Calculated properties

Calculations on sodium actinium selenide (NaAcSe2) [R-3m, #166] with DFT-r2SCAN yield a volume of 30.5 A^3/atom. Calculations on a neutral Br vacancy (site 4 of 4) in HfZrBr8 [P2] (30-atom cell) with vdW-DF2 yield a total magnetic moment per cell of 1 μB and a maximum local spin moment of 0.420 μB. With DFT-r2SCAN, we obtain for Cs2SiTe3 [C2/m, #12] a magnetic moment of 0.00 μ_B/atom. With DFT-PBEsol, we obtain for zinc-blende CdSe [F-43m] a ΔE relative to the WZ phase of -1.14 meV/atom. Experiment gives Rb2SnTe5 (tetragonal) a density of 5.31 g/cm³ (X-ray density). With r2SCAN+rVV10, we obtain for rubidium tin telluride (Rb2SnTe5) [I4/mcm, #140] a mass per unit volume of 5.27 g cm⁻³, an E_hull (compound itself excluded from the hull) of -25 meV/atom and a cohesive energy of 2.87 eV per atom. Calculations on NbS2Br2 [P-1, #2] with r2SCAN+D4 yield a volume of 24.9 A^3/atom. With DFT-r2SCAN, we obtain for sodium vanadium nitride (NaVN2) [Pna2_1, #33] a volume of 13.5 A^3/atom. With DFT-PBEsol, we obtain for AlBN2 [R3m, #160] (-0.5% uniaxial deformation along [0001]) a min. optical phonon freq. at Γ (imag. as negative) of 300.5 1/cm, an average lattice thermal conductivity at 300 K of 31.42 W/mK, a phonon thermal conductivity perpendicular to the c-axis at 300 K of 27.40 W/mK and an isotopically pure lattice thermal conductivity κ_pure at 300 K, averaged over x, y and z of 31.78 W/mK. With DFT-HSE06, we obtain for LiAlSiO4 [Pna2_1, #33] a calculated electronic band gap of 7.04 eV. Experimentally, unstrained LaAlGe (body-centred tetragonal, LaPtSi type, I41md) has a resistivity of 68 μΩ cm (single crystal, 300 K). Calculations on lanthanum aluminum germanide (LaAlGe) [I4_1md, #109] (under biaxial strain of +3.6% in the (001) plane) with DFT-PBEsol (remark: doubtful) yield an electron-phonon resistivity at 300 K of 51.2 μΩ·cm. When Ti2O (P-3m1) is measured, the density is 5 g/cm³ (hexagonal, X-ray density). Calculations on anti-CdI2-type Ti2O [P-3m1] with DFT-r2SCAN yield a mass per unit volume of 5.11 g cm⁻³, a cohesive energy of 6.05 eV per atom and a N(E_F) of 0.31 per eV per atom. Calculations on MgTaN2 [I41/amd] with DFT-r2SCAN yield a smallest eigenvalue of the plasma frequency tensor of 2.88 eV, an α_sol (flat surface) of 42 %, a light transmittance τ_v of a layer of thickness 200 nm under daylight illumination of 4 % and an intermediate-to-maximum principal plasma frequency ratio of 1. Calculations on potassium sodium titanium oxide (KNaTiO3) [I4mm, #107] with DFT-r2SCAN yield a magnetic moment of 0.00 μ_B/atom. With r2SCAN+rVV10, we obtain for KHgScSe3 [P21/m] a mass per unit volume of 5.21 g cm⁻³ and a cohesive energy of 3.58 eV per atom. With DFT-r2SCAN, we obtain for the Ba-Au compound BaAu2 [P6/mmm, #191] a mass per unit volume of 10.36 g cm⁻³, a cohesive energy of 3.78 eV per atom and a N(E_F) of 0.29 per eV per atom. With DFT-r2SCAN, we obtain for the W-Mo compound WMo2 [I4/mmm, #139] a min. optical phonon freq. at Γ (imag. as negative) of 161.3 1/cm. Calculations on CdAlSbSe [Pmn21] with r2SCAN+rVV10 yield a valence-band DOS effective mass of 1.18 m_0, a vertical energy spacing from the valence band edge to the next band below of 0.34 eV, a minimum energy spacing between the highest and second-highest valence bands near the band edge of 0.27 eV and an average effective mass of the heavier carrier of 0.31 m_0. Measurements on Au (Fm-3m) at ambient pressure find a band gap of 0 eV (a metal, no gap). With vdW-DF-cx, we obtain for face-centered cubic Au (at p = 6 GPa) a calculated electronic band gap of 0.00 eV. With DFT-r2SCAN, we obtain for sodium gold telluride (NaAuTe) [P6_3/mmc, #194] a mass per unit volume of 7.22 g cm⁻³, an E_hull (compound itself excluded from the hull) of 17 meV/atom, a cohesive energy of 2.87 eV per atom and a N(E_F) of 0.03 per eV per atom. Calculations on antifluorite Rb2Te (-3% uniaxial deformation along [001]) with PET-OMAD-S (machine-learned potential) yield an E_strain of 2.269 meV/atom and a uniaxial stress σ (positive in tension) of -0.449 GPa. With DFT-r2SCAN, we obtain for dysprosium scandium niobium oxide (Dy2ScNbO7) [Imma, #74] an elongation of the Wulff polyhedron of 1.03, an ECS flatness of 1.05, a relative area of the most exposed facet family in the Wulff construction of 45 %, a mean specific surface energy of the Wulff polyhedron of 1.12 J/m², an E_form (5 nm NP) of -3.504 eV per atom and an equilibrium morphology sphericity of 0.90. Calculations on Fe3Cr2Si3O12 garnet with r2SCAN+U (remark: the magnetic order is undecided) yield a maximum on-site magnetic moment of 3.58 μB and a μ_0M_s of 1.05 T. Calculations on VTa3N4 [P-6m2] with DFT-r2SCAN yield a min. optical phonon freq. at Γ (imag. as negative) of 105.1 1/cm. Calculations on Na2Zr(O2)3 [P-62m, #189] with DFT-r2SCAN yield a magnetic moment of 0.00 μ_B/atom. With r2SCAN+U, we obtain for Ac2NiTcO6 [P4/mmm] a maximum on-site magnetic moment of 1.63 μB, a μ_0M_s of 0.00 T and an energy of the lowest non-ferromagnetic order relative to the ferromagnetic state of -191 meV per magnetic atom. With DFT-PBEsol, we obtain for silver indium germanide (Ag2InGe) [P4/mmm, #123] a min. optical phonon freq. at Γ (imag. as negative) of 62.96 1/cm. Calculations on Au2ThCl6 [Ibam] with r2SCAN+rVV10 yield a mass per unit volume of 5.54 g cm⁻³, an E_hull (compound itself excluded from the hull) of 105 meV/atom and a cohesive energy of 3.91 eV per atom. Calculations on CaSnP2Se6 [P2_1, #4] with DFT-r2SCAN yield a mass per unit volume of 4.45 g cm⁻³, an E_hull (compound itself excluded from the hull) of 12 meV/atom and a cohesive energy of 3.39 eV per atom. Calculations on Ti3Mo2Ga3H [C2/m] with DFT-r2SCAN yield a mass per unit volume of 7.18 g cm⁻³, an E_hull (compound itself excluded from the hull) of 32 meV/atom, a cohesive energy of 4.42 eV per atom and a N(E_F) of 0.52 per eV per atom. With DFT-r2SCAN, we obtain for NaSbP2Se6 [P21] a magnetic moment of 0.00 μ_B/atom. With DFT-r2SCAN, we obtain for the Li-Hg compound LiHg5 [P-62m, #189] a mass per unit volume of 11.94 g cm⁻³, an E_hull (compound itself excluded from the hull) of 17 meV/atom, a cohesive energy of 0.77 eV per atom and a N(E_F) of 0.19 per eV per atom. Calculations on rubidium strontium sulfide (Rb34Sr7S24) [P1, #1] with DFT-HSE06 yield a calculated electronic band gap of 3.03 eV.